First-principles data

compound; symmetry; case; method; remark; calculated band gap [eV]; measured
C10H14N2O6S2; P2_1/c; -; DFT-HSE06; -; 3.74; -
Sc2ZrNiAg2Al3; Amm2; -; DFT-r2SCAN; -; 0.00; -
TiPtSi2; Cmcm; -; HSEsol; -; 0.00; -
TaNbC2; R3m; (11-20) surface, 7.7 Å film; DFT-HSE06; -; 0.00; -
NiAs-type PtSn; P6_3/mmc; +1.2% [11-20]/[1-100] shear strain; DFT-HSE06; -; 0.00; unstrained PtSn (B8_1, P63/mmc): band gap = 0 eV (a metal, no gap)
Ga2GeSe; I-42d; under 6 GPa pressure; DFT-r2SCAN; -; 1.37; -
C14H24N6Rb2; P-1; -; DFT-HSE06; -; 1.36; -
InTi3N3; P4/mmm; spin polarization neglected; DFT-r2SCAN; -; 0.00; -
Mo2MnFeB3; Cmcm; -; DFT-r2SCAN; -; 0.00; -
CdI2-type silicon(IV) sulfide; -; ε_[11-20] = -1%, uniaxial; BEEF-vdW; -; 1.47; -
Rb3Sr2US6; C2/m; -; r2SCAN+rVV10; -; 1.45; -
strontium zincate; Pnma; -; DFT-r2SCAN; -; 2.77; SrZnO2 (Pnma): band gap = 3.95 eV (nanostructure, optical absorption edge)
KHg2F8; C2/m; -; DFT-HSE06; -; 0.19; -
(100) Fr2MoOCl5 surface; I4mm; d_slab = 7.3 Å; BEEF-vdW; -; 1.12; -
Gd2HgPtAl8Ge4; C2/m; -; HSEsol; -; 0.00; -
Pb4SnSe5; R-3m; -; DD-PBE0; -; 0.31; -
Cd4SSe3; R3m; -1% (0001) biaxial strain; DFT-HSE06; -; 1.51; -
cotunnite hafnium(IV) oxide; Pnma; +2.4% (001) biaxial strain, out-of-plane dimension fixed; DFT-r2SCAN; -; 3.99; unstrained HfO2 (P21/c): band gap = 5.9 eV
Li3SmDy2S6; C2/m; -; DFT-HSE06; 4f levels left out; 2.79; -
Ga12PoS11; P3m1; -; HSE06+D3; -; 0.00; -
AcB3O6; Ibam; -; DFT-HSE06; -; 6.68; -
ZnHgSSe; P3m1; -1.5% biaxial strain in the (10-10) plane; vdW-DF-C09; -; 0.50; -
zirconium(IV) telluride; Fd-3m; -; r2SCAN+D4; -; 0.00; -
K2CeTbTe4; P2/m; -; r2SCAN+rVV10; 4f levels left out; 1.01; -